Computed values

crystal & symmetry & system & method & computed band gap [eV] & measured \\
\hline
RbTaF6 & Fm-3m & - & DD-r2SCANH with spin-orbit coupling & 13.95 & - \\
6H-carborundum & P6$_{3}$mc, #186 & uniaxial strain ε = +3% along [0001] & GFN1-xTB (tight binding) & 2.17 & unstrained SiC (6H, P63mc): band gap 3.03 eV (0 K, indirect) \\
K$_{2}$CoH$_{7}$ & Imm2, #44 & spin polarization neglected & r²SCAN & 3.13 & - \\
WTaGe$_{2}$Si$_{2}$ & P4/mmm, #123 & - & PBE+SOC & 0.00 & - \\
zirconium trisulphide & P2$_{1}$/m, #11 & - & HSE & 1.98 & band gap 2.0 eV (roughly, at an unstated temperature) \\
ThAs2O7 & Cmcm & - & GGA-PBE & 4.09 & - \\
europium(II) orthophosphate & R-3m, #166 & - & HSE & 3.18 & - \\
Na$_{3}$SnSb$_{3}$Te$_{7}$ & R3, #146 & - & HSE & 1.01 & - \\
CdHgS$_{2}$ & P3m1, #156 & under 4 GPa pressure & PBE0 & 2.05 & - \\
Cs$_{4}$Cd$_{2}$I$_{3}$Br$_{5}$ & P1, #1 & - & HSE & 4.34 & - \\
perovskite KZnF3 & Pm-3m & - & HSE06@PBE & 6.32 & - \\
TaW$_{2}$MoSe$_{8}$ & Pmm2, #25 & (010) in-plane biaxial strain of -1% & PBE+D3(BJ) & 0.00 & - \\